First-principles data

Within optB88-vdW, rhombohedral perovskite cesium germanium trichloride is found to have a formation enthalpy of -1.60 eV per atom.
CeLi3Pa2Se6 in C2/m was studied in r²SCAN, where its formation enthalpy equals -1.62 eV per atom.
IrNV2 in R3m was studied in r²SCAN, where its formation enthalpy equals -0.93 eV per atom.
Within AM05, Ge3Sc5 in P63/mcm is found to have a formation enthalpy of -0.89 eV per atom.
NbMo2Se2Te4 in P3m1 was studied in LDA (remark: doubtful: it includes the strain energy of another functional's geometry), where its formation enthalpy equals -0.48 eV per atom.
Within r²SCAN, Cd3Te2S in Cmc21 is found to have a formation enthalpy of -0.64 eV per atom.
CaO6PtSb in P-31c was studied in r²SCAN, where its formation enthalpy equals -1.59 eV per atom.
AlCuNi2 in P4/mmm was studied in GGA-PBEsol, where its formation enthalpy equals -0.42 eV per atom. When AlCuNi2 (alloy, Pm-3m) is measured, the formation enthalpy is -155.6 kJ/mol (high-temperature direct reaction calorimetry).
Li6SiTi in P4/nmm was studied in r²SCAN, where its formation enthalpy equals -0.14 eV per atom.
Within r²SCAN, BCuGdO5Ra in P4bm is found to have a formation enthalpy of -2.67 eV per atom.
Within r²SCAN, LaPdSn3 in Cmmm is found to have a formation enthalpy of -0.70 eV per atom.
Within r²SCAN, CsSc2SbO6 in R-3 is found to have a formation enthalpy of -2.75 eV per atom.
ScFe2Si2 in I4/mmm was studied in r²SCAN, where its formation enthalpy equals -0.54 eV per atom.
CsLaFeZr6Cl18 in P-31c was studied in r2SCAN+rVV10, where its formation enthalpy equals -2.18 eV per atom.
Ag3Pd in I4/mmm was studied in RPA@r2SCAN, where its formation enthalpy equals -0.05 eV per atom.
MgFeBr4 in C2/m was studied in r2SCAN+U+rVV10, where its formation enthalpy equals -1.27 eV per atom.